Simulation summary

* NbMnO₄ [C2/m, #12]: a Pourbaix diagram (r2SCAN+U, with tabulated energies of ions and oxides) worst-case fractional loss of atoms except O and H by dissolution or volatilisation at pH 0 for potentials from 1.23 to 1.8 V 50 %, maximum Pourbaix decomposition energy at pH 0 from 1.23 to 1.8 V 0.26 eV per atom